Q: What does r²SCAN give for CoScSi (P6̄2m, no. 189)?
A: The heat of formation is -0.70 eV/atom.

Task: estimate the r2SCAN+rVV10 result for BiLaTeY (R3m, no. 160).
Answer: unscreened free-electron (Drude) plasma energy 4.00 eV, minimum unscreened plasma energy over polarizations 3.88 eV, lowest plasmon energy 1.20 eV, width of the transparent window on the high-energy side of the plasmon 0.10 eV, solar absorptance αs (opaque) 61 % and T_lum (film thickness 10 nm) 47 %

Task: estimate the r2SCAN+rVV10 result for CuPt2F12 (P-1).
Answer: Cu phonon band center 240 cm-1, Pt phonon band center 194 cm-1 and F phonon band center 332 cm-1

Q: What does r²SCAN give for GdO₁₂Y₇ (I2₁2₁2₁, no. 24)?
A: The energy above the convex hull is 1 meV/atom, the cohesive energy is 7.20 eV/atom and the crystallographic density Dx is 5.37 g/cm3.

Q: What does r2SCAN + spin-orbit coupling give for holes in Ba₂Sb₂Zn (Ibam, no. 72) (remark: The undoped crystal's own electrons and holes change the coefficient by 10 μV/K or more up to 10¹⁹ per cm³ at 600 K and up to 10¹⁹ at 900 K, and the second set's often at heavier doping and lower temperature too. Those values hang on the gap, and on giving electrons and holes the same relaxation time. r2SCAN usually makes a gap too narrow. HSE06 gives these bands a gap of 0.58 eV)?
A: The maximum S²σ/τ at 300 K is 6.0 ×10¹⁰ W/(m K² s), the maximum S²σ/τ at 600 K is 19 ×10¹⁰ W/(m K² s) and the maximum S²σ/τ at 900 K is 34 ×10¹⁰ W/(m K² s).

Q: What does r²SCAN give for Bi₉O₃₆SiSr₃Ta₇ (P1, no. 1)?
A: The minimum Si–O interatomic distance is 1.71 Å, the minimum Ta–O interatomic distance is 1.83 Å, the minimum Bi–O interatomic distance is 2.14 Å and the minimum Sr–O interatomic distance is 2.52 Å.

Q: What does r²SCAN give for Ba₂CuO₆Ta (Fm3̄m, no. 225) (at 300 K)?
A: The frequency ω at which the normalized cumulative κL of 100 nm grains reaches 50% is 90 cm-1 and the frequency ω at which the normalized cumulative κL of 100 nm grains reaches 90% is 331 cm-1.

Task: estimate the B1WC result for C₂Sr (P4₂/mnm, no. 136).
Answer: calculated minimum direct band gap 3.660 eV

Experiment gives BiO4V (I41/amd) a = 7.307, c = 6.466 Å and a density of 6.25 g/cm³ (dreyerite, X-ray).
Q: What does HSE give for dreyerite (BiO₄V)?
A: The lattice constant a is 7.311 Å, the c-axis lattice parameter is 6.419 Å, the crystallographic density Dx is 6.270 g/cm3, the mean distance to the closest neighbouring atom is 1.820 Å, the shortest V nearest-neighbour distance is 1.705 Å and the longest V–X distance (X = first-shell neighbor) is 1.705 Å.

Q: What does r2SCAN+rVV10 give for Br₆NbRbTl (C2/c, no. 15)?
A: The calculated smallest valence-to-conduction band separation at the same k-point is 0.45 eV and the calculated Eg (with SOC) is 0.33 eV.

Q: What does r2SCAN+rVV10 with HSE06 band edges give for cubic InSb (110)/rhombohedral NaScO₂ (101̄4)?
A: The valence band offset ΔEv (positive if lower in NaScO₂) is 2.62 eV and the conduction band offset ΔEc (positive if lower in NaScO₂) is -3.08 eV.

Q: What does GGA-PBEsol give for Ir₃Ru (Cmmm, no. 65)?
A: The D(E) averaged from about 0.2 eV below to about 0.2 eV above EF is 0.883 states/eV per atom, the average band velocity magnitude at EF is 6.613 10⁵ m/s, the Drude plasma energy ħω_p averaged over directions is 9.926 eV, the bulk resistivity × MFP, directional mean is 3.944 10⁻¹⁶ Ω m² and the total-energy difference E − E_I4/mmm is 7.07 meV/atom.